- VRbOF3 in Pbam: r2SCAN+U unsigned quadrupole coupling constant (QCC) of V 5.36 MHz, highest nuclear quadrupole resonance frequency of vanadium 1.13 MHz, electric field gradient (EFG) Vzz at oxygen nuclei -2.33 ×10²¹ V/m², O quadrupolar asymmetry parameter ηQ 0.56, unsigned quadrupole coupling constant (QCC) of O 1.44 MHz, highest nuclear quadrupole resonance frequency of oxygen 0.410 MHz
- Al8Fe4U in I4/mmm: r²SCAN average linear coefficient of thermal expansion (CTE) at 100 K 5.3 ×10⁻⁶ K⁻¹, average linear coefficient of thermal expansion (CTE) at 200 K 9.6 ×10⁻⁶ K⁻¹, average linear coefficient of thermal expansion (CTE) at room temperature 11.0 ×10⁻⁶ K⁻¹, average linear coefficient of thermal expansion (CTE) at 400 K 11.6 ×10⁻⁶ K⁻¹, average linear coefficient of thermal expansion (CTE) at 500 K 11.9 ×10⁻⁶ K⁻¹, average linear coefficient of thermal expansion (CTE) at 700 K 12.1 ×10⁻⁶ K⁻¹
- TiGeO4 in Cmmm, vanadium replacing Ti, in the growth environment that most promotes this defect: r2SCAN with HSE06 band edges formation energy (charge +1, Fermi level at VBM) -1.73 eV, formation energy (charge 0, Fermi level at VBM) -0.03 eV, formation energy (charge -1, Fermi level at VBM) 2.37 eV
- a-Si0.59Al0.24Ba0.17Ox: r2SCAN+rVV10 (remark: a learned potential made the glass) Cahill-Watson-Pohl minimum thermal conductivity at room temperature 0.93 W m⁻¹ K⁻¹, Cahill–Pohl κ_min in the high-temperature limit 1.0 W m⁻¹ K⁻¹, longitudinal acoustic velocity 5.15 km s⁻¹, shear-wave velocity VS 2.99 km s⁻¹
- CuAg4I5 in I-4: r2SCAN+rVV10 theoretical E_gap 1.52 eV
- Sc2SrF8 in C2/m: r²SCAN mean atomic volume 11.5 Å^3/atom
- NiSb2F8 in C2/c: r2SCAN+U distance to the convex hull 62 meV/atom, density ρ 3.98 g/cc, ΔEf with SOC -2.376 eV/atom
- Ba2MgZn in Fm-3m: r²SCAN ε″ (interband, 0.5 eV) 32, ε″ (interband, 0.75 eV) 32, ε″ (interband, 1 eV) 24, ε″ (interband, 1.25 eV) 12, ε″ (interband, 1.5 eV) 9.0, ε″ (interband, 2 eV) 14
- Fe6HfP4 in P-6m2: r²SCAN electric field gradient (EFG) Vzz at hafnium nuclei -8.84 ×10²¹ V/m², Hf quadrupolar asymmetry parameter ηQ 0.00, unsigned quadrupole coupling constant (QCC) of Hf 720 MHz, highest nuclear quadrupole resonance frequency of hafnium 154 MHz
- Rh5Os4 in I4/mmm, keeping the Os4Pt5 lattice: r²SCAN average distance from each atom to its closest neighbor 2.671 Å, ⟨dNN⟩ (Rh site, 12-fold coordination) 2.771 Å
- C14H16N2O6Zn in P21/c: r2SCAN+rVV10 band gap pressure coefficient -27.3 meV/GPa, theoretical ∂Eg/∂(ln V) 0.51 eV, theoretical logarithmic volume derivative of the minimum direct bandgap 0.41 eV, bulk modulus 18.6 GPa
- ZnTa4Si in I422: r²SCAN L* (CIELAB colour) 77, a* value 1, CIE b* -1, C* (CIELAB color) 2
- WFeMn2O6 in P1: r2SCAN+U and HSE06 max. thickness-shear k² 7.3 %, largest effective transverse piezoelectric coefficient of a clamped film 1.26 C/m², highest piezoelectric harvester figure of merit 7.9 GPa
- Sc2SbSe in Pmmn: r²SCAN unsigned quadrupole coupling constant (QCC) of Sb 23.2 MHz, highest nuclear quadrupole resonance frequency of antimony 6.60 MHz, electric field gradient (EFG) Vzz at selenium nuclei -2.97 ×10²¹ V/m², Se quadrupolar asymmetry parameter ηQ 0.67
- ordered Li4Sr1.5Ca1.5Si2N6 in P2: r²SCAN density ρ 3.40 g/cc, decomposition energy (negative if stable) 13 meV/atom, energy of cohesion 4.45 eV/atom
- ReNiSrO6 in C2: r2SCAN+U nearest-neighbour Re–O distance 1.81 Å, nearest-neighbour Ni–O distance 1.85 Å, nearest-neighbour Sr–O distance 2.50 Å
- K3NdDy2Se6 in C2/m: r2SCAN+rVV10 (remark: 4f levels left out) distance to the convex hull 3 meV/atom, density ρ 5.05 g/cc
- LaNiC2 (lanthanum nickel dicarbide) in Amm2: PBEsol longitudinal elastic wave velocity 6.19 km s⁻¹, shear sound velocity 3.52 km s⁻¹, T_Debye 486 K [observed: Debye temperature 445 K (orthorhombic Amm2, calorimetric, low-temperature specific heat)]
- Al4AuMgGe2 in R-3m: r²SCAN ε″ (interband, 3 eV) 31, ε″ (interband, 5 eV) 7.7
- NiC4O4·4H2O in C2/c: r2SCAN+U+rVV10 nearest-neighbour H–O distance 0.97 Å, nearest-neighbour C–O distance 1.25 Å, nearest-neighbour Ni–O distance 2.03 Å
- Sr2MgWO6 (strontium magnesium tungstate) in I4/m, Li_Sr, in the growth environment that most promotes this defect: r2SCAN with HSE06 band edges formation energy (charge +2, Fermi level at VBM) 0.82 eV, formation energy (charge 0, Fermi level at VBM) 2.35 eV, formation energy (charge -1, Fermi level at VBM) 3.22 eV
- C13H10N4O5 in C2: r2SCAN+D3(BJ)-ATM CBM effective mass 3.63 m_e
- CdCu2GeTe2S2 in C2: r²SCAN electric field gradient (EFG) Vzz at copper nuclei -2.38 ×10²¹ V/m², Cu quadrupolar asymmetry parameter ηQ 0.52, unsigned quadrupole coupling constant (QCC) of Cu 12.7 MHz, highest nuclear quadrupole resonance frequency of copper 6.61 MHz, electric field gradient (EFG) Vzz at cadmium nuclei 3.37 ×10²¹ V/m², Cd quadrupolar asymmetry parameter ηQ 0.32
- Zn3Au4Zr in R-3m: r²SCAN optical reflectivity R at 450 nm 58 %, optical reflectivity R at 550 nm 52 %, optical reflectivity R at 633 nm 60 %, optical reflectivity R at 650 nm 62 %